Simulation summary

We ran r2SCAN on monoclinic Ca<sub>2</sub>Hf<sub>3</sub>S<sub>8</sub> in C2/m, No. 12 and found that its isochoric heat capacity (50 K) is 77 J/(mol K), its isochoric heat capacity (100 K) is 174 J/(mol K), its isochoric heat capacity (200 K) is 266 J/(mol K), its isochoric heat capacity (298 K) is 296 J/(mol K), its isochoric heat capacity (600 K) is 317 J/(mol K) and its isochoric heat capacity (1000 K) is 321 J/(mol K).

We ran PBEsol+DMFT on orthorhombic Ti<sub>2</sub>Rh<sub>2</sub>Co<sub>2</sub>ZnAl in Imma, No. 74 and found that its electronic heat capacity coefficient γ is 14.408 mJ/(mol K²).

We ran r2SCAN on monoclinic PrPO<sub>4</sub> (praseodymium orthophosphate) in P2<sub>1</sub>/c, No. 14 and found that its isochoric heat capacity (50 K) is 16.2 J/(mol K), its isochoric heat capacity (100 K) is 44.4 J/(mol K), its isochoric heat capacity (200 K) is 79.2 J/(mol K), its isochoric heat capacity (298 K) is 100.2 J/(mol K), its isochoric heat capacity (600 K) is 130.2 J/(mol K) and its isochoric heat capacity (1000 K) is 141.6 J/(mol K). When it is measured, the heat capacity is 106 J/(mol K) (298 K, low-temperature calorimetry).

We ran r2SCAN on tetragonal Rh<sub>3</sub>Ge in I4/mcm, No. 140 and found that its energy above hull is 41 meV/atom, its cohesive energy is 5.36 eV/atom, its states at Fermi level is 0.82 per eV per atom, its unenhanced Sommerfeld coefficient is 7.72 mJ/(mol K²) and its density is 11.39 g/cm³.

We ran PBEsol+DMFT on hexagonal Ti<sub>3</sub>Bi in P6<sub>3</sub>/mmc, No. 194 and found that its electronic heat capacity coefficient γ is 23.420 mJ/(mol K²).

We ran r2SCAN on Pt2PoO4 in I41/a and found that its energy above hull is 76 meV/atom, its cohesive energy is 4.23 eV/atom, its states at Fermi level is 0.27 per eV per atom, its unenhanced Sommerfeld coefficient is 4.48 mJ/(mol K²), its density is 12.56 g/cm³ and its formation energy with spin-orbit coupling is -0.609 eV/atom.

We ran PBEsol+DMFT on HfTiNb6 in Cmmm and found that its electronic heat capacity coefficient γ is 34.368 mJ/(mol K²).

We ran r²SCAN, harmonic on tetragonal Nb<sub>4</sub>N<sub>5</sub> in I4/m, No. 87 and found that its ratio of the lowest phonon gap's upper edge to its lower (1 if there is no gap) by r2SCAN is 1.19, its zero-point energy by r2SCAN is 69.9 meV per atom and its vibrational entropy at 298 K by r2SCAN is 160.2 J/(mol K).

When B2 RhAl in Pm-3m (+2% uniaxial strain along [110], other dimensions held) is calculated with PBEsol+DMFT, the electronic heat capacity coefficient γ is 1.274 mJ/(mol K²).

When orthorhombic YIrZn in Cmcm, No. 63 is calculated with r2SCAN, the energy above hull is 16 meV/atom, the cohesive energy is 4.97 eV/atom, the states at Fermi level is 0.47 per eV per atom, the unenhanced Sommerfeld coefficient is 3.33 mJ/(mol K²), the density is 10.17 g/cm³ and the formation energy with spin-orbit coupling is -0.718 eV/atom.

When tetragonal MoFe<sub>4</sub>Al<sub>3</sub> in P4/mmm, No. 123 is calculated with r2SCAN, the energy above hull is 105 meV/atom, the cohesive energy is 4.53 eV/atom, the states at Fermi level is 0.56 per eV per atom, the unenhanced Sommerfeld coefficient is 10.56 mJ/(mol K²) and the density is 6.48 g/cm³.

When monoclinic Sr<sub>3</sub>Pt<sub>4</sub>Ga<sub>2</sub> in C2/m, No. 12 is calculated with r2SCAN, the energy above hull is 46 meV/atom, the cohesive energy is 4.65 eV/atom, the states at Fermi level is 0.34 per eV per atom, the unenhanced Sommerfeld coefficient is 7.29 mJ/(mol K²), the density is 9.64 g/cm³ and the formation energy with spin-orbit coupling is -0.855 eV/atom.

When orthorhombic BaSrGaGe in Amm2, No. 38 is calculated with r2SCAN, the energy above hull is 45 meV/atom, the cohesive energy is 3.25 eV/atom, the states at Fermi level is 0.42 per eV per atom, the unenhanced Sommerfeld coefficient is 3.96 mJ/(mol K²) and the density is 4.69 g/cm³.

When tetragonal La<sub>2</sub>TiRh<sub>4</sub>Ge<sub>3</sub> in P-4m2, No. 115 is calculated with r2SCAN, the energy above hull is 6 meV/atom, the cohesive energy is 5.54 eV/atom, the states at Fermi level is 0.52 per eV per atom, the unenhanced Sommerfeld coefficient is 12.2 mJ/(mol K²) and the density is 8.50 g/cm³.

We ran r2SCAN on YSn2 in Cmcm and found that its energy above hull is 0.0 meV/atom, its cohesive energy is 4.19 eV/atom, its states at Fermi level is 0.39 per eV per atom, its unenhanced Sommerfeld coefficient is 2.73 mJ/(mol K²), its density is 6.85 g/cm³ and its formation energy with spin-orbit coupling is -0.639 eV/atom. Measurements on it find a formation enthalpy of -194.5 kJ/mol (direct isoperibol calorimetry).

When tetragonal Ta<sub>4</sub>FeNi in I422, No. 97 is calculated with r2SCAN, the energy above hull is 39 meV/atom, the cohesive energy is 6.98 eV/atom, the states at Fermi level is 0.83 per eV per atom, the unenhanced Sommerfeld coefficient is 11.76 mJ/(mol K²), the density is 15.06 g/cm³ and the formation energy with spin-orbit coupling is -0.134 eV/atom.